DFT results

Hf2Ti3Cu2 (R3m); r2SCAN; shear modulus: 45.5 GPa; Young's modulus: 122 GPa; Poisson ratio: 0.34; density: 8.77 g/cm³; hydrostatic bulk modulus: 124 GPa; universal anisotropy index: 0.65
tetragonal Au₂Sc₂Zr (P4/mbm); r2SCAN; shear modulus: 34.9 GPa; Young's modulus: 94.9 GPa; Poisson ratio: 0.36; density: 9.25 g/cm³; hydrostatic bulk modulus: 110 GPa; universal anisotropy index: 0.78
tetragonal Ga₅PdRu₄ (P4/mmm); r2SCAN; shear modulus: 90.9 GPa; Young's modulus: 238 GPa; Poisson ratio: 0.31; density: 10.5 g/cm³; hydrostatic bulk modulus: 209 GPa; universal anisotropy index: 0.08
orthorhombic GaRuY (Pnma); r2SCAN; shear modulus: 37.1 GPa; Young's modulus: 101 GPa; Poisson ratio: 0.35; density: 7.58 g/cm³; hydrostatic bulk modulus: 114 GPa; universal anisotropy index: 0.13
rhombohedral Se₈TaV₃ (R3̄m); r2SCAN+rVV10; shear modulus: 17.4 GPa; Young's modulus: 44.8 GPa; Poisson ratio: 0.29; density: 6.13 g/cm³; hydrostatic bulk modulus: 32.1 GPa; universal anisotropy index: 2.4
LiGaGe-type LiSbZn; r2SCAN; shear modulus: 32 GPa; Young's modulus: 78 GPa
monoclinic O₉Pb₃TiZr₂ (Cm); r2SCAN; shear modulus: 47.7 GPa; Young's modulus: 127 GPa; Poisson ratio: 0.33; density: 7.86 g/cm³; hydrostatic bulk modulus: 119 GPa; universal anisotropy index: 1.8
orthorhombic AgCrS₄Ti (I2₁2₁2₁); r2SCAN; shear modulus: 25.9 GPa; Young's modulus: 70.4 GPa; Poisson ratio: 0.36; density: 4.14 g/cm³; hydrostatic bulk modulus: 84.9 GPa; universal anisotropy index: 0.38
Nb2PdAu (P4/mmm); r2SCAN; shear modulus: 80.6 GPa; Young's modulus: 213 GPa; Poisson ratio: 0.32; density: 12.2 g/cm³; hydrostatic bulk modulus: 200 GPa; universal anisotropy index: 2.0
tetragonal MgRh₅Zr₄ (P4/mmm); r2SCAN; shear modulus: 31.5 GPa; Young's modulus: 88.5 GPa; Poisson ratio: 0.41; density: 8.73 g/cm³; hydrostatic bulk modulus: 156 GPa; universal anisotropy index: 2.4
orthorhombic GaGe₂InTe (C222₁); r2SCAN+rVV10; shear modulus: 29 GPa; Young's modulus: 74 GPa
monoclinic B₂Ni₃Pt₂ (C2/m); r2SCAN; shear modulus: 72 GPa; Young's modulus: 197 GPa
VNi5In (P4/mmm); r2SCAN; shear modulus: 70.2 GPa; Young's modulus: 184 GPa; Poisson ratio: 0.31; density: 8.42 g/cm³; hydrostatic bulk modulus: 162 GPa; universal anisotropy index: 0.62
monoclinic C₁₈Si₁₇ (Cm); r2SCAN; shear modulus: 205 GPa; Young's modulus: 474 GPa
tetragonal Au₄BiInSn₂ (I4/mmm); r2SCAN; shear modulus: 11.4 GPa; Young's modulus: 32.7 GPa; Poisson ratio: 0.43; density: 11.8 g/cm³; hydrostatic bulk modulus: 79.0 GPa; universal anisotropy index: 83
ZrFeIr (Imma); r2SCAN; shear modulus: 91 GPa; Young's modulus: 236 GPa
rhombohedral Al₅Cr (R3̄c); r2SCAN; shear modulus: 79.5 GPa; Young's modulus: 180 GPa; Poisson ratio: 0.13; density: 3.50 g/cm³; hydrostatic bulk modulus: 81.7 GPa; universal anisotropy index: 0.07
calciborite (CaB2O4) (Pccn); r2SCAN; shear modulus: 58.5 GPa; Young's modulus: 151 GPa; Poisson ratio: 0.29; density: 2.88 g/cm³; hydrostatic bulk modulus: 111 GPa; universal anisotropy index: 1.7; vs measured: density = 2.87 g/cm³ (calciborite, single crystal, X-ray density, X-ray diffraction)
rhombohedral LiLuSTe (R3m); r2SCAN; shear modulus: 21 GPa; Young's modulus: 55 GPa
monoclinic TaTe₆Zr₂ (C2/m); r2SCAN+D4; shear modulus: 19 GPa; Young's modulus: 47 GPa
rock-salt SnTe; r2SCAN; shear modulus: 31 GPa; Young's modulus: 75.3 GPa; vs measured: shear modulus = 20.8 GPa (isotropic average of measured elastic constants), Young's modulus = 51.2 GPa (ultrasonic pulse echo)
orthorhombic AgMg₃Rh₂ (Cmmm); r2SCAN; shear modulus: 58.8 GPa; Young's modulus: 149 GPa; Poisson ratio: 0.27; density: 6.87 g/cm³; hydrostatic bulk modulus: 108 GPa; universal anisotropy index: 0.22
orthorhombic Al₅RhSc₆ (Cmmm); r2SCAN; shear modulus: 43.3 GPa; Young's modulus: 112 GPa; Poisson ratio: 0.29; density: 3.74 g/cm³; hydrostatic bulk modulus: 89.9 GPa; universal anisotropy index: 3.8
orthorhombic As₄CuGe₂Si (Fmm2); r2SCAN; shear modulus: 21.4 GPa; Young's modulus: 57.4 GPa; Poisson ratio: 0.34; density: 5.05 g/cm³; hydrostatic bulk modulus: 54.1 GPa; universal anisotropy index: 4.4
trigonal MgMo₃N₆V (P3̄1m); r2SCAN; shear modulus: 157 GPa; Young's modulus: 389 GPa
orthorhombic C₃MoY₃ (Cmcm); r2SCAN; shear modulus: 67.4 GPa; Young's modulus: 171 GPa; Poisson ratio: 0.27; density: 5.50 g/cm³; hydrostatic bulk modulus: 121 GPa; universal anisotropy index: 0.31
tetragonal Ba₅O₂Sb₂ (P4/mmm); r2SCAN+rVV10; shear modulus: 17.3 GPa; Young's modulus: 45.6 GPa; Poisson ratio: 0.32; density: 5.36 g/cm³; hydrostatic bulk modulus: 42.1 GPa; universal anisotropy index: 1.8
cubic BaO (Pm3̄n); r2SCAN+rVV10; shear modulus: 6.0 GPa; Young's modulus: 17.2 GPa; Poisson ratio: 0.44; density: 3.96 g/cm³; hydrostatic bulk modulus: 45.0 GPa; universal anisotropy index: 3.5; vs measured: BaO (Fm-3m): bulk modulus = 72 GPa (powder); BaO (cubic, Fm-3m): density = 5.992 g/cm³ (single crystal, 298 K); BaO (rock salt, Fm-3m): shear modulus = 36.7 GPa (280 K, adiabatic, Hill average of single-crystal constants, ultrasonic pulse), Poisson's ratio = 0.287 (296 K, adiabatic, Hill average of single-crystal constants, ultrasonic pulse)
tetragonal AuFe₂NNi (P4/mmm); r2SCAN; shear modulus: 80.0 GPa; Young's modulus: 210 GPa; Poisson ratio: 0.32; density: 10.8 g/cm³; hydrostatic bulk modulus: 189 GPa; universal anisotropy index: 0.04
C6H12CoN8O8 (P-1); r2SCAN+rVV10; shear modulus: 8.4 GPa; Young's modulus: 22.2 GPa; Poisson ratio: 0.33; density: 1.84 g/cm³; hydrostatic bulk modulus: 15.1 GPa; universal anisotropy index: 5.4
Ba5ZnAl5 (P-6m2); r2SCAN; shear modulus: 17.6 GPa; Young's modulus: 43.3 GPa; Poisson ratio: 0.23; density: 4.10 g/cm³; hydrostatic bulk modulus: 27.1 GPa; universal anisotropy index: 0.18
rhombohedral B₆O₁₂Te (R3̄); r2SCAN; shear modulus: 28 GPa; Young's modulus: 72 GPa